Computed values

Q: What does r2SCAN give for cubic CrNiRuAl (F-43m, no. 216)?
A: The bulk modulus is 206 GPa.

Q: What does r2SCAN give for Ag3TaF8 (C2/c)?
A: The bulk modulus is 56 GPa.

Task: estimate the r²SCAN+U result for triclinic Sr16Co7MnTe8O48 (P-1, no. 2).
Answer: bulk modulus 138 GPa

Q: What does r2SCAN give for hexagonal Zr6AgSb2 (P-62m, no. 189)?
A: The bulk modulus is 117 GPa.

Q: What does PET-OMat-S (machine-learned potential) give for tetragonal Ti4WIn3 (P4/mmm, no. 123)?
A: The bulk modulus is 103 GPa.

Task: estimate the r2SCAN result for monoclinic Nb3O7F (Cm, no. 8).
Answer: bulk modulus 178 GPa

Measurements on ZrTiO4 (columbite-type (alpha-PbO2), disordered cations, Pbcn) find a bulk modulus of 144 GPa (ceramic, 300 K, high-pressure x-ray diffraction).
Q: What does r2SCAN give for monoclinic ZrTiO4 (zirconium titanate) (C2/c, no. 15)?
A: The bulk modulus is 224 GPa.

Q: What does r2SCAN give for Pd2AuZn (P4/mmm)?
A: The bulk modulus is 163 GPa.

Q: What does r²SCAN+U give for tetragonal Na2BaU2O7 (I4/mmm, no. 139)?
A: The bulk modulus is 92 GPa.

Task: estimate the AM05 result for tetragonal Pd2AuAl (P4/mmm, no. 123).
Answer: bulk modulus 169 GPa

Q: What does r2SCAN give for tetragonal MgCoIn5 (P4/mmm, no. 123)?
A: The bulk modulus is 56 GPa.

Q: What does PBEsol give for trigonal InB2P2Sb (P3m1, no. 156)?
A: The bulk modulus is 90 GPa.

Task: estimate the PBEsol result for orthorhombic MoCo2 (Cmcm, no. 63).
Answer: bulk modulus 286 GPa

Task: estimate the SevenNet-l3i5 (machine-learned potential) result for orthorhombic TiAu5 (Cmmm, no. 65) (remark: doubtful: it relaxed to a cell whose proportions differ from the given one's by over 8%).
Answer: bulk modulus 127 GPa

Task: estimate the r2SCAN result for monoclinic Ca2YNbO6 (P21/c, no. 14).
Answer: bulk modulus 151 GPa

Q: What does r2SCAN give for Lu(SeO3)Cl (Pnma)?
A: The bulk modulus is 48 GPa.

Q: What does r²SCAN+rVV10 give for orthorhombic NbOF3 (niobium oxide trifluoride) (Cmcm, no. 63)?
A: The bulk modulus is 72 GPa.

Q: What does r2SCAN give for triclinic Ti4SnSi7 (P-1, no. 2)?
A: The bulk modulus is 124 GPa.

Q: What does r2SCAN give for tetragonal MgZrRuRh (P4mm, no. 99)?
A: The bulk modulus is 151 GPa.

Q: What does r2SCAN give for hexagonal Te2Se (P63mc, no. 186)?
A: The bulk modulus is 20 GPa.

Q: What does r2SCAN give for hexagonal MgHf2C (P63/mmc, no. 194)?
A: The bulk modulus is 105 GPa.

Task: estimate the r²SCAN+U result for Ba3CrTa2O9 (C2/m).
Answer: bulk modulus 142 GPa

Task: estimate the r2SCAN result for Sr2CaRuO6 (Fm-3m) (remark: not the ground state).
Answer: bulk modulus 127 GPa

Q: What does r²SCAN+U give for tetragonal CdNi2O4 (I41/amd, no. 141)?
A: The bulk modulus is 153 GPa.